At the optB86b-vdW level, SrMg2H6 (P4/mmm) (at 16 GPa) shows a theoretical E_gap of 2.59 eV. According to PBEsol+DMFT, the Mn-Au compound MnAu2 (I4/mmm) has a theoretical E_gap of 0.00 eV. At the HISS level, cesium rubidium gold phosphide (CsRbAuP) (Ama2) shows a theoretical E_gap of 1.67 eV. According to DFT-HSE06, FeTi2(PO4)3 (R-3c) has a theoretical E_gap of 0.48 eV. As measured, CaMnGe2O6 (C2/c) has a band gap of 3.44 eV (powder, diffuse reflectance). At the r2SCAN+U level, clinopyroxene CaMnGe2O6 shows a theoretical E_gap of 1.96 eV. According to r2SCAN+U, CuMn(SeO4)2 (C2/m) has a theoretical E_gap of 1.33 eV. According to DFT-HSE06, cesium copper oxide (CsCu3O2) (P-3m1) has a theoretical E_gap of 2.84 eV. At the DFT-HSE06 level, C12H9Ag3As2N2O12 (P-1) shows a theoretical E_gap of 2.18 eV. According to HSE06@PBE, pyrite-type MgTe2 (Pa-3) has a theoretical E_gap of 1.69 eV. At the DFT-HSE06 level, Nb2P4O15 (P-1) shows a theoretical E_gap of 5.30 eV. According to r2SCAN+rVV10, gallium carbide (Ga2C) (C2) has a theoretical E_gap of 0.00 eV. According to DFT-HSE06, the Ag-Al compound Ag4Al (Cmmm) has a theoretical E_gap of 0.00 eV. According to r2SCAN+rVV10, hafnium nickel sulfide (HfNi4S4) (I-42m) (-0.5% biaxial strain in the (110) plane) has a theoretical E_gap of 0.00 eV. At the DFT-HSE06 level, silver copper iron oxide (AgCuFe2O4) (P-6m2) shows a theoretical E_gap of 1.82 eV. According to DFT-PBEsol, ScBrI2 (P2_1/m) has a theoretical E_gap of 1.47 eV. At the DFT-r2SCAN level, Ni3Pd4 (I4/mmm) shows a theoretical E_gap of 0.00 eV. According to DFT-HSE06, K4CuSi2O7 (P-1) has a theoretical E_gap of 3.84 eV. Measurements on SrMnO3 (4H hexagonal perovskite, P63/mmc) find a band gap of 2.5 eV (film, UV-Vis transmission). At the GW (G0W0 from r2SCAN) level, 4H-SrMnO3 (P6_3/mmc) shows a theoretical E_gap of 3.57 eV. At the optB88-vdW level, ordered Zr0.5Ti0.5B2 (Immm) shows a theoretical E_gap of 0.00 eV. According to PBEsol+DMFT, the Mn-Pb compound Mn3Pb (Fm-3m) (on the lattice of Mn3Ge) has a theoretical E_gap of 0.00 eV. According to DFT-PBEsol, SrAu2S2 (P-3m1) has a theoretical E_gap of 0.00 eV. According to HSE06 with spin-orbit coupling, scheelite-type SrWO4 (on the r2SCAN structure) has a theoretical E_gap of 6.03 eV. Measurements on ZnP2 (P43212) find a band gap of 2.14 eV (300 K, indirect absorption edge). According to GW (G0W0 from r2SCAN), alpha-ZnP2 has a theoretical E_gap of 2.26 eV. At the DFT-HSE06 level, potassium calcium plutonium bromide (KCaPu2Br8) (P2/m) shows a theoretical E_gap of 0.13 eV. At the DFT-HSE06 level, barium manganese aluminum oxide (Ba2MnAl2O6) (R-3m) shows a theoretical E_gap of 1.51 eV. At the HSE06+D3 level, Hf4ZrS6Se4 (P3m1) shows a theoretical E_gap of 1.26 eV. According to DFT-HSE06, the Li-Sr-Bi compound LiSrBi (P6_3/mmc) has a theoretical E_gap of 1.18 eV. At the DFT-HSE06 level, HfTiN2S (I4mm) shows a theoretical E_gap of 1.72 eV. According to DFT-r2SCAN, Zr6GeP2 (P-62m) has a theoretical E_gap of 0.00 eV. According to DFT-r2SCAN, the Ti-W-Ru compound Ti3WRu2 (P4/mmm) has a theoretical E_gap of 0.00 eV. At the DFT-HSE06 level, yttrium aluminum hafnium oxide (YAlHf2O7) (Cmcm) shows a theoretical E_gap of 5.41 eV. At the DFT-HSE06 level, the Ca-Au-In-Sn compound Ca3AuIn3Sn2 (P-62m) shows a theoretical E_gap of 0.00 eV.